Computed values

Task: estimate the r2SCAN+rVV10 shifted to the HSE06 gap result for orthorhombic BaSeS3 (space group Pnma).
Answer: theoretical absorption threshold measured from the band-gap energy 0.29 eV, absorption threshold for vertical transitions at α = 10 μm⁻¹ 3.13 eV, optical absorption coefficient for vertical transitions at a wavelength of 589 nm 0.00 per μm and limiting efficiency of a 0.5-micrometre-thick solar cell based on the direct absorption spectrum 9.8 %

Q: What does r2SCAN+rVV10 give for rhombohedral Eu2PBr (space group R-3m)?
A: The mean atomic volume is 28.3 Å³ per atom.
Measurements on Eu2PBr (R-3m) find a volume of 30.39 Å³/atom (diffraction).

Task: estimate the DFT (r2SCAN) result for monoclinic HfZr2Ni3PdAs4 (space group Pm).
Answer: zz component of the Hf electric-field-gradient tensor in its principal axis system -9.75 ×10²¹ V/m², Hf quadrupolar asymmetry parameter η_Q 0.68, magnitude of the Hf quadrupole coupling constant 795 MHz and maximum hafnium nuclear quadrupole resonance (NQR) frequency 162 MHz

Task: estimate the DFT (r2SCAN) result for orthorhombic Ti5Si2As2 (space group Cmce).
Answer: reflectivity (450 nm) 44 %, reflectivity (550 nm) 43 %, reflectivity (633 nm) 46 % and reflectivity (650 nm) 47 %

Q: What does RS-DDH give for MgAcSnBr (space group R-3m)?
A: The theoretical direct gap E_g,dir is 1.496 eV.

Task: estimate the r2SCAN+rVV10 result for cubic Te (space group Pm-3m).
Answer: 5s orbital population per Te atom (occupied states) 1.9, band center ε_5s − E_F of occupied Te states -11.63 eV, 5p orbital population per Te atom (occupied states) 4.0 and band center ε_5p − E_F of occupied Te states -3.41 eV

Task: estimate the DD-RSH-CAM result for a chlorine-for-sulfur substitution (ClS) in tetragonal LiAg2PS4 (space group I-42m).
Answer: (0/1+) level relative to the valence band maximum 1.56 eV, (0/1+) level's depth below the conduction band minimum 1.82 eV, (1-/0) level relative to the valence band maximum 1.59 eV and (1-/0) level's depth below the conduction band minimum 1.79 eV

Task: estimate the DFT (r2SCAN) result for the monoclinic In2Al3N5 (100) surface (space group C2) (t_film = 14.6 Å).
Answer: γ_surf 2.82 J/m2

Q: What does r2SCAN+rVV10 give for tetragonal FrMg4Sb3 (space group P4/mmm)?
A: The energy separation between the two highest valence bands is 0.00 eV.

Q: What does DFT (r2SCAN) give for Ba7RhAu3 (space group Cm)?
A: The theoretical E_g is 0.00 eV.

Task: estimate the r2SCAN+rVV10 result for tetragonal La5PdSe8 (space group I-4).
Answer: m_h (∥ ab) 1.8 m0 and m_h* (∥ c) 29 m0

Q: What does r2SCAN shifted to the HSE06 gap give for monoclinic Ca2YTaN4 (space group P2/m)?
A: The theoretical absorption threshold measured from the band-gap energy is 1.05 eV, the absorption threshold for vertical transitions at α = 10 μm⁻¹ is 2.14 eV, the optical absorption coefficient for vertical transitions at a wavelength of 589 nm is 8.9 per μm and the limiting efficiency of a 0.5-micrometre-thick solar cell based on the direct absorption spectrum is 12.5 %.